Experiments find that K2SrCuN6O12 (Fmmm, Z = 4, diffraction) has a unit cell volume of 1193 Å³.
Experiment gives Cs2NbCl6 (K2PtCl6 type, Fm-3m, Z = 4) a unit cell volume of 1099 Å³.
Experiments find that Tc (hcp, P63/mmc, 2 atoms per cell) has a unit cell volume of 28.24 Å³.
Experiment gives Nb3Al (Cr3Si type, Pm-3n, 8 atoms per cell, annealed) a unit cell volume of 139.5 Å³.
Experiment gives Rb3As11 (Pbcn, 56 atoms per cell, diffraction) a unit cell volume of 1820 Å³.
Experiments find that Y3AlC (perovskite, Pm-3m, 5 atoms per cell) has a unit cell volume of 116.9 Å³.
Experiment gives CeO2 (Fm-3m, 12 atoms per cell, polycrystal, Powder X-ray diffraction) a unit cell volume of 158.3 Å³.
Experiment gives HoTi2Ga4 (YbMo2Al4 type, I4/mmm, 14 atoms per cell) a unit cell volume of 246.9 Å³.
Experiments find that Si3N4 (alpha, P31c, 28 atoms per cell) has a unit cell volume of 292.5 Å³.
Experiment gives Sr2MnO4 (β, K2NiF4 type, I4/mmm, 14 atoms per cell) a unit cell volume of 179.2 Å³.
Experiment gives Ta4Co2N (eta (filled Ti2Ni type), Fd-3m, 112 atoms per cell) a unit cell volume of 1533 Å³.
Experiments find that HoB6 (CaB6 type, Pm-3m, 7 atoms per cell) has a unit cell volume of 68.47 Å³.